r²SCAN run on manganese disulfide (Fd-3m) finished: Im ε_inter at ħω = 0.5 eV = 1.5, Im ε_inter at ħω = 0.75 eV = 1.6, Im ε_inter at ħω = 1 eV = 4.7, Im ε_inter at ħω = 1.25 eV = 10, Im ε_inter at ħω = 1.5 eV = 20, Im ε_inter at ħω = 2 eV = 16
PBEsol run on Ga2N4SiZn (I-42m) finished: calculated electronic band gap = 2.5 eV
r²SCAN run on NiTi2Te4 (C2/m) finished: density = 5.91 g/cm^3, E_compound − E_competing phases = 8 meV/atom, cohesive energy = 4.02 eV per atom, DOS at the Fermi level = 0.29 per eV per atom
r²SCAN run on Co2Mg2Y7 (Imm2) finished: DOS at the Fermi level = 0.74 per eV per atom
r²SCAN run on CuHfPdRh (Pmmm) finished: density = 12.62 g/cm^3, mean NN distance = 2.680 Å, lattice parameter a = 3.650 Å, unit-cell edge length b = 3.925 Å, lattice constant c = 4.147 Å, ⟨d⟩ from the Hf site to its 12 NNs = 2.766 Å
r2SCAN+rVV10 run on As2SeZn4 (P4/mmm) finished: ΔHf = -0.1 eV per atom
MACE-MPA-0 (machine-learned potential) run on AsAuCaO6Sr (Cm) finished: bulk modulus = 96 GPa
r²SCAN run on InIrZr2 (P4/mmm) finished: d ln μ/d ln V of the magnetic moment μ = 2.88, bulk modulus B = 128 GPa
PBEsol run on KO6ScZr2 (Imm2) finished: min. optical phonon freq. at Γ (imag. as negative) = -63.15 cm-1, mean clamped-ion dielectric constant = 4.846, n∞ (orientational average) = 2.201
HSE06 run on GeHf2 (I4/mcm), +1.5% uniaxial strain parallel to [001] finished: calculated electronic band gap = 0.0 eV [experimental value: unstrained GeHf2 (I4/mcm): band gap 0 eV (metallic, no gap)]
r²SCAN run on Ga3Mg2 (P4/mbm) finished: ρ × λ (worst axis) = 10.5 ×10⁻¹⁶ Ω m²
r²SCAN run on Ir2Ru3V3 (Pmmm) finished: bulk modulus = 292 GPa
HSE06 run on lanarkite-type O5Pb2Se finished: calculated electronic band gap = 3.7 eV
r²SCAN run on Ge3Ni2Sc (I4/mmm) finished: 3d-projected local density of states at the Fermi level per eV per scandium atom = 0.70, 3d-projected local density of states at the Fermi level per eV per nickel atom = 0.56, 4s-projected local density of states at the Fermi level per eV per germanium atom = 0.033, 4p-projected local density of states at the Fermi level per eV per germanium atom = 0.25
r2SCAN with HSE06 band edges run on HgP2 (P43212), S on P's site, site 8b at 0.02 0.02 0.63 finished: zero-phonon line for hole capture in charge state -1 = 1.16 eV, relaxation energy for hole capture in charge state -1 = 0.48 eV, avg. phonon energy (h⁺ capture at q = -1) = 15 meV, lower bound on the Huang–Rhys factor S for hole capture in charge state -1 = 32.8, classical activation energy for non-radiative capture of a hole by the defect with charge -1 = 0.24 eV, luminescence band maximum for radiative capture of a hole by the defect with charge -1 = 0.68 eV
r²SCAN run on alpha-quartz SiO2 (P3221), B on Si's site next to Ga on Si's site (remark: the host may rearrange around B_Si–Ga_Si(0)) finished: (0/−1) defect level above the top of the valence band = 0.94 eV
rVV10 run on sulfuryl chloride (Fdd2), at 6 GPa finished: min. optical phonon freq. at Γ (imag. as negative) = -63.80 cm-1
HSE06 run on open-framework silicon (Si24) (Cmcm), substitutional boron, 8f site at (0, 0.03, 0.09) finished: (0/−1) defect level above the top of the valence band = 0.03 eV, (0/−1) defect level below the bottom of the conduction band = 1.00 eV [experimental value: Si (Fd-3m): defect level above the valence band 0.046 eV (for B, acceptor, optical ionization), defect level above the valence band 0.045 eV (for B, acceptor, -/0)]
r2SCAN+rVV10 run on CrSSe (P63mc) finished: ΔHf = -0.6 eV per atom
r2SCAN+rVV10 run on BaYAgSe3 (Cmcm) finished: K/μ = 1.89, speed of sound (longitudinal) = 3.82 km s⁻¹, S-wave velocity VS = 2.13 km s⁻¹, average sound velocity = 2.37 km s⁻¹, θ_Debye = 236 K, theoretical minimum κL = 0.50 W m-1 K-1
r2SCAN+rVV10 run on C10H18N2NiO8 (P21/c) finished: elastic constant C44 = 9.3 GPa, elastic constant C55 = 14.1 GPa, elastic constant C66 = 9.3 GPa, elastic constant C15 = -1.9 GPa, elastic constant C25 = -2.3 GPa, elastic constant C35 = -14.2 GPa
WC run on BiNa2Rb (Pmmn) finished: min. optical phonon freq. at Γ (imag. as negative) = 42.88 cm-1
r²SCAN run on Ag3CrS8Ti3 (R-3m) finished: silver 4d occupation number per atom = 9.9, barycentre of the filled part of the Ag 4d band referenced to the Fermi energy = -4.06 eV, chromium 3d occupation number per atom = 4.7, barycentre of the filled part of the Cr 3d band referenced to the Fermi energy = -3.13 eV, titanium 3d occupation number per atom = 2.6, barycentre of the filled part of the Ti 3d band referenced to the Fermi energy = -3.35 eV
PBEsol run on SrNi2As2 (I4/mmm) finished: density of states within about 0.2 eV of the Fermi energy = 0.548 states/eV per atom